Simulation summary

At the OFR2 level, VWTi2C4 in #166 shows a reflectance at 589 nm of 44.18 %, a refractive index at 589 nm of 3.484, an extinction coefficient at 589 nm of 2.205, a refractive index at 193 nm of 2.007 and an extinction coefficient at 193 nm of 2.466.

At the r²SCAN+U level, Rb2Np3O8(TeO3)2 in #2 shows a volume of 17.9 Å³/atom.

At the r2SCAN meta-GGA level, Sc4Ti3WN8 in #59 shows a net moment of 0.00 μB/atom.

According to HSE06 hybrid DFT, the (110) surface of SrNb8O14 in Pbam (ending in half a plane of Sr2O2 over Nb, from the bulk band edges) has a surface electron affinity of 3.34 eV.

At the r²SCAN+U level, ordered CsFeSn0.125Ge1.875O6 in #1 shows a bulk modulus of 35 GPa.

According to r2SCAN meta-GGA, MgAu2Al in P4/mmm has an energy of formation of -0.47 eV/atom.

According to r²SCAN with HSE06 band edges, a P antisite on the Si site in AgGeSiP3 in #8 (in the growth regime where the defect forms most readily) has a formation energy with Fermi level at valence band top (charge 0) of 1.23 eV, a formation energy with Fermi level at valence band top (charge -1) of 1.34 eV, a formation energy with Fermi level at valence band top (charge -2) of 1.96 eV and a formation energy with Fermi level at valence band top (charge -3) of 2.61 eV.

At the r²SCAN+SOC level, electrons in the conduction band of ordered MgSn0.5Si0.5As2 in #82 shows a Seebeck coefficient at 600 K (doping 1e+18 per cm³) of -539 μV/K, a Seebeck coefficient at 600 K (doping 1e+19 per cm³) of -350 μV/K, a Seebeck coefficient at 600 K (doping 1e+20 per cm³) of -195 μV/K and a Seebeck coefficient at 600 K (doping 1e+21 per cm³) of -90 μV/K.

At the DFT-LDA level, SnPbMg2Se2Te2 in #156 (2:2 superlattice) (remark: doubtful: it includes the strain energy of another functional's geometry) shows an energy of formation of -0.60 eV/atom.

According to r²SCAN+rVV10 with HSE06 band edges, a W(100) (Pm-3n) contact to ZnO(10-10) (P6_3mc) (remark: this method failed a lab check: a barrier's change between two metals on one substrate) has an electron barrier of 0.0699 eV and a hole barrier of 2.45 eV. When W on ZnO is measured, the Schottky barrier for electrons is 0.49 eV ((0001) face, UV ozone cleaned, air exposed; ideality factor 3.2, I-V).

At the r²SCAN+U level, TlMnIn2O6 in #1 shows a net moment of 0.00 μB/atom.

According to r2SCAN meta-GGA, Fe substituting for Ni in NiBi in Cmcm (1 in 12) has a lattice constant a of 3.740 Å, a lattice constant b of 10.07 Å, a lattice constant c of 4.013 Å, a mean distance from the doped site to its 9 nearest neighbours of 2.791 Å and a change in volume per atom of 1.156 %.

At the r2SCAN meta-GGA level, berthierite (FeSb2S4) shows a bulk over shear modulus of 1.51, a longitudinal sound speed of 3.68 km/s, a transverse sound speed of 2.18 km/s, a mean sound speed of 2.42 km/s, a Debye temperature of 256 K and a minimum lattice thermal conductivity of 0.56 W/(m K). When FeSb2S4 (Pnma) is measured, the Debye temperature is 247 K (orthorhombic berthierite, ceramic, calorimetric, heat capacity below 6 K).

At the r2SCAN meta-GGA level, Sr2TiGaN in #123 shows a density of 4.309 g/cm³, a mean distance to the nearest neighbour of 2.562 Å, a lattice constant a of 5.440 Å, a lattice constant c of 3.996 Å and a mean distance from the Ti site to its 2 nearest neighbours of 1.998 Å.

At the G0W0@r²SCAN level, AsI3 in #148 (cell and ions relaxed in r2SCAN+rVV10) shows a computed least direct gap of 3.21 eV.

According to r²SCAN+U, RbCoF3 in Pm-3m (remark: may be too low, without LO-TO splitting) has a highest phonon frequency of 500 cm-1.